Dion–Jacobson layered perovskite CsSr2Nb3O10, hole carriers | HSE06 + spin-orbit coupling | thermopower at room temperature for a doping level of 1e+18 cm⁻³: 750 μV K⁻¹ | thermopower at room temperature for a doping level of 1e+19 cm⁻³: 552 μV K⁻¹ | thermopower at room temperature for a doping level of 1e+20 cm⁻³: 355 μV K⁻¹ | thermopower at room temperature for a doping level of 1e+21 cm⁻³: 160 μV K⁻¹
Al2VO(BO3)2 (R32) | r²SCAN+U | VB1–VB2 splitting in the spin channel of the VBM: 0.03 eV
filled skutterudite LaOs4Sb12 | r2SCAN meta-GGA | binding energy per atom relative to free atoms: 4.20 eV atom⁻¹
ordered ZnSiP1.5Sb0.5 (#5), with the lattice vectors of Cd2Si2P3Sb | mTASK | theoretical VBM–CBM gap: 1.82 eV
Ag3MnI2F6 (C2/m) | r²SCAN+U | total magnetic moment per atom: 0.22 μ_B/atom
NaAc2FeO6 (Fm-3m) | BEEF-vdW (remark: not the ground state) | largest atomic spin magnetic moment: 2.404 μ_B
Fe3 Ni2 O24 P6 Sb1 (#146) | r²SCAN+U | slope of E_g versus pressure: 36.0 meV/GPa | theoretical derivative of the band gap with respect to ln V: -5.15 eV | theoretical rate of change of the minimum vertical gap with the natural logarithm of volume: -4.88 eV | logarithmic volume derivative of the magnetic moment: 0.02 | incompressibility K: 143 GPa
BaMoF7 (barium molybdenum fluoride) (#11) | r²SCAN+U | m_e* at 18° from c: 5.4 mₑ | effective mass of electrons along the crystallographic b axis: 10 mₑ | electron eff. mass (18° off the (100) normal): 19 mₑ
FeNi8Pd3 intermetallic (#6) | r2SCAN meta-GGA | occupation n_3d per Fe atom: 6.5 | mean energy of the filled iron 3d states measured from the Fermi level: -3.63 eV | occupation n_3d per Ni atom: 8.8 | mean energy of the filled nickel 3d states measured from the Fermi level: -2.13 eV | occupation n_4d per Pd atom: 9.3 | mean energy of the filled palladium 4d states measured from the Fermi level: -3.34 eV
RbLiS (rubidium lithium sulfide) (#129) | r2SCAN meta-GGA | in-plane (ab) electron effective mass: 0.40 mₑ | effective electron mass in the c direction: 0.31 mₑ
Ti2AuSn intermetallic (#123) | r2SCAN meta-GGA | density of states at the Fermi level with spin-orbit coupling: 0.33 per eV per atom
C26H22N2O10S2 (#2) | r²SCAN+rVV10 | elastic stiffness constant C44: 3.8 GPa | elastic stiffness constant C55: 11.0 GPa | elastic stiffness constant C66: 3.7 GPa | elastic stiffness constant C14: 0.5 GPa | elastic stiffness constant C15: -2.0 GPa | elastic stiffness constant C16: -0.4 GPa
AgAlSe2 (silver aluminum selenide) (#166) | PET-OMat-S+D3(BJ) (machine-learned potential) | cell volume per atom: 22.7 A^3/atom; vs expt.: AgAlSe2 (I-42d): volume = 23.83 Å³/atom (diffraction)
S12 Te1 Y6 (#148) | r2SCAN meta-GGA | unscreened Drude ħω_p: 0.44 eV | lowest principal unscreened plasma frequency: 0.36 eV | lowest-energy plasmon: 18.25 eV | absorptance averaged over the solar spectrum in the opaque limit: 74 % | daylight transmission at 10 nm thickness: 77 % | hyperbolic bandwidth: 0.00 eV
As1 P1 Sc4 Te2 (#10) | r2SCAN meta-GGA | ΔE_f: -1.54 eV atom⁻¹
TbMnSi2 (terbium manganese silicide) (#63), (010) face | r2SCAN meta-GGA | surface formation energy: 1.38 J/m2
LiLu2RuO6 (lithium lutetium ruthenium oxide) (#14) | SOGGA (remark: doubtful: it includes the strain energy of another functional's geometry) | ΔE_f: -2.45 eV atom⁻¹
C13H12N4O2S2 (#2) | r²SCAN+rVV10 | electron effective mass for density of states calculations: 9.5 mₑ | CB effective density of states at room temperature: 7.3e+20 cm⁻³ | CB1–CB2 separation: 0.04 eV | effective mass of holes: 14 mₑ | DOS effective mass m*_DOS (holes): 9.9 mₑ | N_V (300 K): 7.9e+20 cm⁻³
Eu2IrGa3 (P63/mmc) | r2SCAN meta-GGA | Ga quadrupolar coupling constant C_Q (absolute value): 35.0 MHz | highest NQR transition frequency for Ga: 17.5 MHz
K4BC7SCl (P3m1) | HSE06 hybrid DFT | total magnetic moment per atom: 0.00 μ_B/atom
Hf2 S6 Te1 (#12), self-localized electron | r²SCAN+rVV10 (remark: no self-trapped carrier was found) | self-trapping energy: 0.00 eV
MoAl12 intermetallic (#204) | r2SCAN meta-GGA | electron-phonon coupling strength: 0.30 | relative contribution of the three lowest phonon branches to λ: 14 % | critical temperature for superconductivity: 0.00 K | anisotropic T_c: 0.00 K | electronic heat capacity coefficient renormalised by electron-phonon coupling: 10 mJ/(K² mol of formula units) | sum of the spin-up and spin-down DOS at the Fermi energy: 0.25 per eV per atom
C2H2BrN3Zn (#14), n-type carriers | r²SCAN + spin-orbit coupling | thermopower at room temperature for a doping level of 1e+18 cm⁻³: -695 μV K⁻¹ | thermopower at room temperature for a doping level of 1e+19 cm⁻³: -497 μV K⁻¹ | thermopower at room temperature for a doping level of 1e+20 cm⁻³: -301 μV K⁻¹ | thermopower at room temperature for a doping level of 1e+21 cm⁻³: -116 μV K⁻¹
Sc3Co2ZnIn3 intermetallic (#189) | r2SCAN meta-GGA | total magnetic moment per atom: 0.00 μ_B/atom
ScZrS3 (P-6c2) | r2SCAN meta-GGA | first-neighbor distance r(Sc–S): 2.59 Å | first-neighbor distance r(Zr–S): 2.60 Å
Sr0.5Ca0.5SnO3/SrSn0.5Ti0.5O3 on SrSn0.5Ti0.5O3(001) | a dielectric-dependent hybrid + spin-orbit coupling (remark: this method failed a lab check: barrier for electrons) | electron barrier from Sr0.5Ca0.5SnO3 into SrSn0.5Ti0.5O3: 0.936 eV
Cu2MgO4 (I41/a), interstitial Mg, in equilibrium with the phases into which the crystal would decompose | r²SCAN with HSE06 band edges (remark: further charges may be stable) | formation energy (E_F = E_g/2): 2.85 eV
ordered BaHf0.25Ti0.75O3 (#107), n-type carriers | r²SCAN + spin-orbit coupling | thermopower at 600 K for a doping level of 1e+18 cm⁻³: -632 μV K⁻¹ | thermopower at 600 K for a doping level of 1e+19 cm⁻³: -434 μV K⁻¹ | thermopower at 600 K for a doping level of 1e+20 cm⁻³: -246 μV K⁻¹ | thermopower at 600 K for a doping level of 1e+21 cm⁻³: -111 μV K⁻¹
CdI2-type CoO2, T = 300 K | r²SCAN+U+rVV10 | median heat-carrier MFP: 100 nm | median group velocity of heat-carrying phonons: 5.1 km s⁻¹ | median lifetime of heat-carrying phonons: 18 ps
Ge1 Pt1 S1 (#29) | HSE06 + spin-orbit coupling | intrinsic carrier concentration n_i at T = 900 K: 1.8e+16 cm⁻³
LiLu2NbO6 (lithium lutetium niobium oxide) (#14), (010) biaxial strain, ε = -0.8% | r²SCAN+SOC | electron effective mass: 1.30 mₑ
BaYPd2 intermetallic (#59) | r2SCAN meta-GGA | crystallographic density D_x: 6.75 g/cm³ | E_compound − E_competing phases: 43 meV per atom | cohesive energy: 4.30 eV atom⁻¹ | N(E_F): 0.68 per eV per atom